Within mBEEF, PdSn4 (Ccce) (remark: doubtful: it includes the strain energy of another functional's geometry) is found to have an energy of formation of -0.25 eV/atom. Experiment gives PdSn4 (Ccce) a formation enthalpy of -135 kJ/mol.